Calculated properties

At the DFT (r2SCAN) level, monoclinic Na2Al2O(BO3)2 in C2 shows a calculated E_g^dir of 5.13 eV.
At the DFT (PBEsol) level, BeIn2I6 in P1 shows a calculated E_g^dir of 1.52 eV.
According to r2SCANh, Ac2Mg3P4 in P-6m2 has a calculated E_g^dir of 1.74 eV, a D_calc of 4.60 g/cm3 and a signed distance to the hull of all other phases (positive above) of 68 meV per atom.
According to DFT (r2SCAN), rhombohedral potassium sodium silver arsenide KNa2Ag3As2 in R-3m has a calculated E_g^dir of 0.87 eV.
At the DFT (PBE) level, BaBi2F8 in Imm2 shows a calculated E_g^dir of 4.57 eV.
At the DFT (r2SCAN) level, orthorhombic YAlO3 shows a calculated E_g^dir of 6.27 eV.
At the hybrid DFT (HSE06) level, orthorhombic ZrB2O4F2 in Amm2 shows a calculated E_g^dir of 5.51 eV, a D_calc of 2.60 g/cm3 and a signed distance to the hull of all other phases (positive above) of 49 meV per atom.
According to hybrid DFT (HSE06), scheelite-type HfSiO4 has a calculated E_g^dir of 6.90 eV.
At the hybrid DFT (HSE06) level, orthorhombic Al2SiO2N2 in Cmc2_1 shows a calculated E_g^dir of 4.20 eV. Measurements on Al2SiO2N2 (beta-sialon, P63/m) find a band gap of 5.0 eV (ceramic).
According to hybrid DFT (HSE06), rhombohedral CsCd(NO2)3 in R3 has a calculated E_g^dir of 4.29 eV.
At the hybrid DFT (HSE06) level, rhombohedral Mn3GeSeS3 in R3m shows a calculated E_g^dir of 0.53 eV.
At the hybrid DFT (HSE06) level, Ba2CaTeO6 in Fm-3m shows a calculated E_g^dir of 5.22 eV.